PtCo5Al6 (Cmmm) by PBEsol+DMFT => coefficient of the T-linear term in the electronic heat capacity 38.64 mJ/(mol K²)
SrCo2Sb2(101) surface (I4/mmm), film 12.0 angstroms in thickness by PBEsol+DMFT => coefficient of the T-linear term in the electronic heat capacity 52.40 mJ/(mol K²)
PdPtTe2 (C2/m) by PBEsol+DMFT => coefficient of the T-linear term in the electronic heat capacity 4.544 mJ/(mol K²)
ordered La2FeAl0.5Ga0.5C (I4/mmm) by PBEsol+DMFT => coefficient of the T-linear term in the electronic heat capacity 16.345 mJ/(mol K²)
Ru2Hf2C3 (C2/m) by PBEsol+DMFT => coefficient of the T-linear term in the electronic heat capacity 9.324 mJ/(mol K²)
TaMo2B2 (P4/mbm), (001) biaxial strain, ε = +2.4% by PBEsol+DMFT => coefficient of the T-linear term in the electronic heat capacity 7.835 mJ/(mol K²)
B20 cobalt monosilicide (CoSi) (P213) by PBEsol+DMFT => coefficient of the T-linear term in the electronic heat capacity 0.974 mJ/(mol K²) [expt.: Sommerfeld coefficient = 1 mJ/(mol K²) (at a low temperature, from the heat capacity, on a single crystal)]
CuCo5 (Cmmm), (100) biaxial strain, ε = +1.5% by PBEsol+DMFT => coefficient of the T-linear term in the electronic heat capacity 173.28 mJ/(mol K²)
WMo2TaO8 (P2/m), applied [100]–[001] shear of +2.25% by PBEsol+DMFT => coefficient of the T-linear term in the electronic heat capacity 20.72 mJ/(mol K²)
MgNiGaO4 (Imma), (100) biaxial strain, ε = +1% by PBEsol+DMFT => coefficient of the T-linear term in the electronic heat capacity 26.712 mJ/(mol K²)
Co7Sn (Fm-3m), under uniaxial strain of +2.4% in the [110] direction by PBEsol+DMFT => coefficient of the T-linear term in the electronic heat capacity 86.24 mJ/(mol K²)
V2Fe3Sn3 (Pmmm), constrained to the Mn2Fe3Sn3 lattice by PBEsol+DMFT => coefficient of the T-linear term in the electronic heat capacity 123.36 mJ/(mol K²)
TaTiMoPt (I4/mmm) by PBEsol+DMFT => coefficient of the T-linear term in the electronic heat capacity 6.952 mJ/(mol K²)
RuPtP(110) surface (F-43m), film 3.9 angstroms in thickness by PBEsol+DMFT => coefficient of the T-linear term in the electronic heat capacity 15.372 mJ/(mol K²)
TiCo3Ni5 (Imm2) by PBEsol+DMFT => coefficient of the T-linear term in the electronic heat capacity 125.55 mJ/(mol K²)
NiCu3 (R-3m) by PBEsol+DMFT => coefficient of the T-linear term in the electronic heat capacity 7.928 mJ/(mol K²)
Cd2RuZn3 (R-3m) by PBEsol+DMFT => coefficient of the T-linear term in the electronic heat capacity 5.640 mJ/(mol K²)
Co2ZrSiGe (Cmmm), (1+1) SL by PBEsol+DMFT => coefficient of the T-linear term in the electronic heat capacity 8.765 mJ/(mol K²)
ordered LaCr2Si0.5Ge1.5C (I4mm) by PBEsol+DMFT => coefficient of the T-linear term in the electronic heat capacity 38.358 mJ/(mol K²)
Co4PdPt5Ni2 (P1) by PBEsol+DMFT => coefficient of the T-linear term in the electronic heat capacity 261.2 mJ/(mol K²)
TiW6Al (P4/mmm) by PBEsol+DMFT => coefficient of the T-linear term in the electronic heat capacity 14.256 mJ/(mol K²)
Ti6AgGe (P-6m2) by PBEsol+DMFT => coefficient of the T-linear term in the electronic heat capacity 26.688 mJ/(mol K²)
WRuCoAl9 (R3) by PBEsol+DMFT => coefficient of the T-linear term in the electronic heat capacity 47.12 mJ/(mol K²)
LiCo2SbSe4 (I-42m), (001) biaxial strain, ε = -1% by PBEsol+DMFT => coefficient of the T-linear term in the electronic heat capacity 39.744 mJ/(mol K²)